Computed values

double perovskite BiCs2F6K
functional: HSE
calculated E_gap: 6.3 eV

Ge2SiTa (P-4m2, tetragonal)
functional: HSE12s
calculated E_gap: 0.0 eV

Cu2NiZn (P4/mmm, tetragonal)
functional: r2SCAN+rVV10
calculated E_gap: 0.0 eV

TeSe5 (C2)
functional: HSE
calculated E_gap: 1.4 eV

ZrSnF6 (P2/c)
functional: r2SCAN+rVV10
calculated E_gap: 4.2 eV

Ir2YZr3 (Fd-3m, cubic)
functional: r²SCAN
calculated E_gap: 0.0 eV

AgCuBi (I4/mmm), -2.4% uniaxial strain along [100]
functional: GGA-PBEsol
calculated E_gap: 0.0 eV

GeO4V (I41md, tetragonal)
functional: HSE
calculated E_gap: 2.8 eV

GaSSeTl (P63mc, hexagonal)
functional: sX-LDA
calculated E_gap: 0.5 eV

CsAuICl (Cm)
functional: WC
calculated E_gap: 3.2 eV

Nb3O10V (Pm, monoclinic)
functional: HSE
calculated E_gap: 3.2 eV

S (C2/c, monoclinic), P = 6 GPa
functional: PBEsol0
calculated E_gap: 3.4 eV
experiment: S (Fddd) at ambient pressure: band gap = 2.5 eV

CrN4NdY (P21/m, monoclinic)
functional: HSE
remark: 4f levels left out
calculated E_gap: 2.3 eV

stannite Cu2HgSiTe4 (I-42m), at 2 GPa
functional: GW (G0W0 from r2SCAN)
calculated E_gap: 0.7 eV

FeNb4Te4 (Pbam, orthorhombic)
functional: HSE
calculated E_gap: 0.0 eV

RbSc2Cl7 (Cmmm), -1.5% biaxial strain in the (001) plane
functional: GW (G0W0 from HSE06)
calculated E_gap: 5.4 eV

chalcopyrite AgFeSe2, r²SCAN-relaxed geometry
functional: G0W0 from HSE06
calculated E_gap: 1.8 eV
experiment: band gap = 0.23 eV (chalcopyrite)

NbP2 (C2/m, monoclinic), (010) slab, d_slab = 8.1 Å
functional: HSE
calculated E_gap: 0.0 eV

KAgCO3 (Ibca)
functional: HSE
calculated E_gap: 3.8 eV

NiAs-type MnO
functional: r2SCAN+U
calculated E_gap: 1.8 eV
experiment: MnO (Fm-3m): band gap = 3.6 eV

MgTe4Zn3 (P-43m, cubic), under biaxial strain of +3% in the (110) plane, other dimensions fixed
functional: GW (G0W0 from PBE)
calculated E_gap: 1.8 eV
experiment: unstrained MgTe4Zn3 (alloy, F-43m): band gap = 2.4 eV (UV-vis-NIR transmittance)

B2MgO4 (C2/c, monoclinic)
functional: HSE
calculated E_gap: 8.8 eV

ClCs3O4S (P-43m, cubic)
functional: MS2
calculated E_gap: 4.3 eV

Y2O2Se (P-3m1)
functional: HSE
calculated E_gap: 3.2 eV